DFT results

CO₂ (No. 136), at a pressure of 2 GPa by DFT (LDA) → volume 11.0 Å³ per atom [observed: CO2 (Pa-3) at ambient pressure: volume = 14.82 Å³/atom (150 K, diffraction)]
double perovskite OsCrCa₂O₆ by DFT-r2SCAN → volume 11.1 Å³ per atom
ZrTiFe2Ir2In2 (P-4m2) by PET-OMat-S (machine-learned potential) → volume 15.9 Å³ per atom
Cu₅Ni₃ (No. 65) by DFT-r2SCAN → volume 11.0 Å³ per atom
Y₂O₃ (No. 122) by DFT-r2SCAN → volume 15.2 Å³ per atom [observed: Y2O3 (Ia-3): volume = 14.91 Å³/atom (diffraction)]
MnCaSrS₃ (No. 63) by DFT-r2SCAN → volume 23.8 Å³ per atom
GaSbTe2 (R-3m) by r2SCAN+rVV10 → volume 28.8 Å³ per atom
V₂HfN (No. 129) by DFT-PBEsol → volume 12.5 Å³ per atom